First-principles data

HSE06 predicts that BaAu2SnSe2S2 (C2) has an average volume per atom of 28.9 Å³ per atom. r2SCAN gives RhSe₂ (Pnnm, No. 58) an average volume per atom of 19.3 Å³ per atom. Experimentally, RhSe2 (Pa-3) has a volume of 17.84 Å³/atom (diffraction). r2SCAN predicts that Y₂S₂Te (Immm, No. 71) has an average volume per atom of 30.3 Å³ per atom. PBEsol predicts that TiTaFeCo (F4̄3m, No. 216) (-2% biaxial strain in the (001) plane) has an average volume per atom of 13.0 Å³ per atom. r2SCAN+U+rVV10 gives Mn₂SnBr₆ (C2/m, No. 12) an average volume per atom of 29.4 Å³ per atom. r2SCAN predicts that BeInAlSiP₄ (I4̄, No. 82) has an average volume per atom of 19.6 Å³ per atom. r2SCAN+U gives NiSO₄ (Cmcm, No. 63) an average volume per atom of 10.7 Å³ per atom. Experiment gives it a volume of 10.68 Å³/atom (diffraction). r2SCAN predicts that ZnTi₂N₃ (C2/m, No. 12) has an average volume per atom of 9.7 Å³ per atom. HISS predicts that Lu₂AsBi (R3̄m, No. 166) has an average volume per atom of 26.3 Å³ per atom. r2SCAN+D4 predicts that InGaSSe (R3m) has an average volume per atom of 25.3 Å³ per atom. r2SCAN predicts that Zr₂TcAu (P4/mmm, No. 123) has an average volume per atom of 18.8 Å³ per atom. SCAN gives Pb₂CdNSb (P4/mmm, No. 123) an average volume per atom of 23.8 Å³ per atom.